Simulation summary

At the PET-OMAD-S (machine-learned potential) level, defect chalcopyrite HgAl₂Se₄ shows a lowest Γ-point phonon frequency excluding acoustic modes (imaginary reported as negative) of 47.97 cm⁻¹, an average linear CTE at room temperature of 8.864 ppm/°C, a thermodynamic Grüneisen parameter γ_th at room temperature of 0.622, a heat capacity at room temperature under constant pressure of 161.91 J/(mol K) and an entropy at 298.15 K of 258.16 J/(mol K).
According to PET-OMAD-S (machine-learned potential), ordered In₀.₂₅Ga₀.₇₅P (space group P4̄m2) has a lowest Γ-point phonon frequency excluding acoustic modes (imaginary reported as negative) of 60.70 cm⁻¹, an average linear CTE at room temperature of 5.051 ppm/°C, a thermodynamic Grüneisen parameter γ_th at room temperature of 0.652, a heat capacity at room temperature under constant pressure of 44.48 J/(mol K) and an entropy at 298.15 K of 57.28 J/(mol K).
According to PET-OMAD-S (machine-learned potential), CaPb₃ (space group Pm3̄m) has a lowest Γ-point phonon frequency excluding acoustic modes (imaginary reported as negative) of 42.00 cm⁻¹, an average linear CTE at room temperature of 23.92 ppm/°C, a thermodynamic Grüneisen parameter γ_th at room temperature of 2.050, a heat capacity at room temperature under constant pressure of 102.80 J/(mol K) and an entropy at 298.15 K of 211.88 J/(mol K).
At the PET-OMAD-S (machine-learned potential) level, K₂PdBr₄ (space group P4/mmm) shows a lowest Γ-point phonon frequency excluding acoustic modes (imaginary reported as negative) of 47.70 cm⁻¹, an average linear CTE at room temperature of 48.86 ppm/°C, a linear thermal expansion coefficient perpendicular to the c axis at room temperature of 40.64 ppm/°C, a linear thermal expansion coefficient parallel to the c axis at room temperature of 65.30 ppm/°C, a thermodynamic Grüneisen parameter γ_th at room temperature of 1.402 and a heat capacity at room temperature under constant pressure of 180.25 J/(mol K).
At the PET-OMAD-S (machine-learned potential) level, InAl₂PAs₂ (space group I4̄m2) shows a lowest Γ-point phonon frequency excluding acoustic modes (imaginary reported as negative) of 57.99 cm⁻¹, an average linear CTE at room temperature of 3.535 ppm/°C, a thermodynamic Grüneisen parameter γ_th at room temperature of 0.454, a heat capacity at room temperature under constant pressure of 134.28 J/(mol K) and an entropy at 298.15 K of 179.46 J/(mol K).
At the PBEsol level, RuB₂ (space group Fddd) shows a lowest Γ-point phonon frequency excluding acoustic modes (imaginary reported as negative) of 272.5 cm⁻¹, an average linear CTE at room temperature of 4.558 ppm/°C, a thermodynamic Grüneisen parameter γ_th at room temperature of 1.285, a heat capacity at room temperature under constant pressure of 52.14 J/(mol K) and an entropy at 298.15 K of 39.42 J/(mol K).
At the PBEsol level, L10 TiGa shows a lowest Γ-point phonon frequency excluding acoustic modes (imaginary reported as negative) of 199.8 cm⁻¹, an average linear CTE at room temperature of 11.18 ppm/°C, a thermodynamic Grüneisen parameter γ_th at room temperature of 1.661, a heat capacity at room temperature under constant pressure of 47.96 J/(mol K) and an entropy at 298.15 K of 58.78 J/(mol K).
At the PBEsol level, HfFeSi (space group Pnma) shows a lowest Γ-point phonon frequency excluding acoustic modes (imaginary reported as negative) of 103.8 cm⁻¹, an average linear CTE at room temperature of 6.513 ppm/°C, a thermodynamic Grüneisen parameter γ_th at room temperature of 1.473, a heat capacity at room temperature under constant pressure of 67.56 J/(mol K) and an entropy at 298.15 K of 80.31 J/(mol K).
At the PBEsol level, gray antimony (Sb) (at 1 GPa) shows a lowest Γ-point phonon frequency excluding acoustic modes (imaginary reported as negative) of 81.67 cm⁻¹, an average linear CTE at room temperature of 9.152 ppm/°C, a thermodynamic Grüneisen parameter γ_th at room temperature of 0.956, a heat capacity at room temperature under constant pressure of 24.75 J/(mol K) and an entropy at 298.15 K of 45.60 J/(mol K). Experiment gives Sb (R-3m) at ambient pressure a linear thermal expansion coefficient of 11 10⁻⁶/K (polycrystal, 298 K, CRC Handbook value) and a heat capacity of 25 J/(mol K) (273 to 373 K). Experiment gives Sb (metal, R-3m) at ambient pressure a standard entropy of 45.69 J/(mol K) (298 K). Experiment gives Sb (trigonal, R-3m) at ambient pressure a Grüneisen parameter of 0.92 (298 K).
At the PBEsol level, CaAuSb (space group F4̄3m) shows a lowest Γ-point phonon frequency excluding acoustic modes (imaginary reported as negative) of 105.2 cm⁻¹, an average linear CTE at room temperature of 15.82 ppm/°C, a thermodynamic Grüneisen parameter γ_th at room temperature of 1.958, a heat capacity at room temperature under constant pressure of 74.34 J/(mol K) and an entropy at 298.15 K of 124.95 J/(mol K).
According to PBEsol, PtK2 (space group Fm-3m) has a lowest Γ-point phonon frequency excluding acoustic modes (imaginary reported as negative) of 93.15 cm⁻¹, an average linear CTE at room temperature of 27.89 ppm/°C, a thermodynamic Grüneisen parameter γ_th at room temperature of 1.211, a heat capacity at room temperature under constant pressure of 75.87 J/(mol K) and an entropy at 298.15 K of 149.67 J/(mol K).
According to PBEsol, marcasite-type OsP₂ has a lowest Γ-point phonon frequency excluding acoustic modes (imaginary reported as negative) of 155.5 cm⁻¹, an average linear CTE at room temperature of 4.375 ppm/°C, a thermodynamic Grüneisen parameter γ_th at room temperature of 1.268, a heat capacity at room temperature under constant pressure of 62.19 J/(mol K) and an entropy at 298.15 K of 61.38 J/(mol K). Experiment gives OsP2 (Pnnm) a heat capacity of 71.14 J/(mol K) (orthorhombic, 298 K) and a standard entropy of 20 cal/(mol K) (298 K).
According to PET-OMAD-S (machine-learned potential), Be5Co (space group F-43m) has a lowest Γ-point phonon frequency excluding acoustic modes (imaginary reported as negative) of 285.3 cm⁻¹, an average linear CTE at room temperature of 11.46 ppm/°C, a thermodynamic Grüneisen parameter γ_th at room temperature of 1.411, a heat capacity at room temperature under constant pressure of 102.78 J/(mol K) and an entropy at 298.15 K of 77.34 J/(mol K).
According to PBEsol, SrH₂ (space group Fm3̄m) has a lowest Γ-point phonon frequency excluding acoustic modes (imaginary reported as negative) of 627.3 cm⁻¹, an average linear CTE at room temperature of 12.46 ppm/°C, a thermodynamic Grüneisen parameter γ_th at room temperature of 0.997, a heat capacity at room temperature under constant pressure of 42.45 J/(mol K) and an entropy at 298.15 K of 48.15 J/(mol K). Experiment gives SrH2 (Pnma) a heat capacity of 9.61 cal/(mol K) (298.15 K) and a standard entropy of 11.9 cal/(mol K) (298.15 K).
At the PBE level, α-Zr shows a lowest Γ-point phonon frequency excluding acoustic modes (imaginary reported as negative) of 76.23 cm⁻¹, an average linear CTE at room temperature of 6.487 ppm/°C, a thermodynamic Grüneisen parameter γ_th at room temperature of 1.030, a heat capacity at room temperature under constant pressure of 25.09 J/(mol K) and an entropy at 298.15 K of 41.06 J/(mol K). As measured, it has a linear thermal expansion coefficient of 5.7 10⁻⁶/K (hcp), a Grüneisen parameter of 0.83, a heat capacity of 26.4 J/(mol K) (273 to 373 K, mean over range) and a standard entropy of 9.5 cal/(mol K) (298 K).
According to PET-OMAD-S (machine-learned potential), ordered In₀.₇₅Ga₀.₂₅P (space group P4̄m2) has a lowest Γ-point phonon frequency excluding acoustic modes (imaginary reported as negative) of 59.77 cm⁻¹, an average linear CTE at room temperature of 4.937 ppm/°C, a thermodynamic Grüneisen parameter γ_th at room temperature of 0.653, a heat capacity at room temperature under constant pressure of 45.12 J/(mol K) and an entropy at 298.15 K of 62.24 J/(mol K).